Computed values

At the GGA-PBE level, orthorhombic perovskite sodium nickel trifluoride shows a mean atomic volume of 11.8 Å^3/atom. Measurements on NaNiF3 (Pnma) find a volume of 11.42 Å³/atom (293 K, diffraction).
At the GGA-PBEsol level, LiMgN (F-43m) shows a mean atomic volume of 10.2 Å^3/atom.
At the r2SCAN meta-GGA level, CeY2O4Cl2 (I4/mmm) shows a mean atomic volume of 15.7 Å^3/atom.
According to GGA-PBEsol, Ba2Pt4Sb2S (P-3m1) has a mean atomic volume of 23.7 Å^3/atom.
According to r2SCAN meta-GGA, ordered Ta₁.₅Nb₀.₅Ni (No. 22) has a mean atomic volume of 15.5 Å^3/atom.
According to r2SCAN meta-GGA, huntite-type gadolinium chromium borate has a mean atomic volume of 9.7 Å^3/atom.
According to r²SCAN+rVV10, TiGeTe₆ (No. 12) has a mean atomic volume of 31.1 Å^3/atom.
According to r2SCAN meta-GGA, ordered Ta₀.₅Nb₀.₅N (No. 187) has a mean atomic volume of 10.8 Å^3/atom.
At the GGA-PBEsol level, NbTaSc₂O₈ (No. 5) shows a mean atomic volume of 11.6 Å^3/atom.
According to optB86b-vdW, Zr₂PCl₂ (No. 164) has a mean atomic volume of 21.4 Å^3/atom.
At the r2SCAN meta-GGA level, Cu₃CsO₂ (No. 164) shows a mean atomic volume of 21.0 Å^3/atom. As measured, it has a volume of 21.65 Å³/atom (diffraction).
At the GGA-PBEsol level, NaInO₂ (sodium indate) (No. 166) (-1.5% strain applied along the [0001] axis) shows a mean atomic volume of 12.3 Å^3/atom.